Simulation summary

formula; space group; experimental value; functional; result
Ta2Se; P4/nmm, No. 129; Sommerfeld coefficient 12.39 mJ/(mol K²) (from the low-temperature heat capacity, on a polycrystal); PBEsol+SOC; "superconducting gap 0.55 meV; gap spread 43 %; London penetration depth 110 nm; coherence length 49 nm; Sommerfeld coefficient with phonon enhancement 9.1 mJ/(K² mol of formula units); states of both spins at Fermi level 0.76 per eV per atom"
BaYZn4; P6/mmm, No. 191; -; r2SCAN; "energy above hull 0.0 meV/atom; cohesive energy 2.36 eV/atom; states at Fermi level 0.67 per eV per atom; unenhanced Sommerfeld coefficient 9.54 mJ/(mol K²); density 5.65 g/cm³"
Ba11Cd8Bi14; C2/m, No. 12; -; r2SCAN+rVV10; "energy above hull 1 meV/atom; cohesive energy 2.98 eV/atom; states at Fermi level 0.12 per eV per atom; unenhanced Sommerfeld coefficient 8.9 mJ/(mol K²); density 7.45 g/cm³; formation energy with spin-orbit coupling -0.824 eV/atom"
NiAsS; Pmn21, No. 31; NiAsS (gersdorffite, P213): density 5.964 g/cm³ (299 K, X-ray diffraction); r2SCAN; "energy above hull 0.0 meV/atom; cohesive energy 3.87 eV/atom; states at Fermi level 0.46 per eV per atom; unenhanced Sommerfeld coefficient 3.27 mJ/(mol K²); density 5.81 g/cm³"